compound  symmetry  case  method  result  expt.
trigonal Ni3AuSn2  P-3m1  -  HSE06 hybrid DFT  min. optical phonon freq. at Γ (imag. as negative) 62.50 cm-1  -
rhombohedral copper indium telluride (CuInTe2)  R3m  -  r2SCAN meta-GGA  min. optical phonon freq. at Γ (imag. as negative) 33.25 cm-1; direction-averaged lattice contribution to the thermal conductivity at 300 K 5.206 W/(m K); lattice thermal conductivity perpendicular to the c axis at 300 K 6.141 W/(m K); lattice contribution to the c-axis thermal conductivity at 300 K 3.336 W/(m K); average lattice thermal conductivity of the isotopically pure crystal at 300 K 5.250 W/(m K)  CuInTe2 (I-42d): thermal conductivity = 5.64 W/(m K) (polycrystal, 295 K, less the electrons' part, laser flash); CuInTe2 (chalcopyrite, I-42d): thermal conductivity = 4.9 W/(m K) (300 K)
monoclinic Ba2LaBiO6  C2/m  uniaxial strain ∥ [010]: -3%  r2SCAN meta-GGA  min. optical phonon freq. at Γ (imag. as negative) 35.34 cm-1  -
B19 MoRh  -  uniaxial strain ∥ [010]: +1.2%  r2SCAN meta-GGA  min. optical phonon freq. at Γ (imag. as negative) 37.43 cm-1  -
Ti2Hg  I4/mmm  -  rVV10  min. optical phonon freq. at Γ (imag. as negative) 88.96 cm-1  -
rhombohedral ScInS2  R3m  -  DFT (PBEsol)  min. optical phonon freq. at Γ (imag. as negative) 47.50 cm-1  -
B4 zinc(II) oxide  -  uniaxial strain ∥ [1-100]: +0.5%  HISS  min. optical phonon freq. at Γ (imag. as negative) 103.7 cm-1  -
tetragonal MnGaGe  P4/nmm  sheared by +2.25% between the [110] and [001] axes  DFT (PBEsol)  min. optical phonon freq. at Γ (imag. as negative) 100.1 cm-1  -
cubic VRh3  Pm-3m  uniaxial [111] strain of +1.5%, laterally clamped  DFT (PBEsol)  min. optical phonon freq. at Γ (imag. as negative) 102.8 cm-1  -
trigonal TlCdInCl6  P312  -  PET-MAD-S 1.6 (machine-learned potential)  min. optical phonon freq. at Γ (imag. as negative) 33.22 cm-1  -
Zr2NbC  P-6m2  -  SevenNet-0 (machine-learned potential)  min. optical phonon freq. at Γ (imag. as negative) 28.62 cm-1  -
Zr3NbV4Ge4  I4mm  -  PET-MAD-S 1.6 (machine-learned potential)  min. optical phonon freq. at Γ (imag. as negative) 99.65 cm-1  -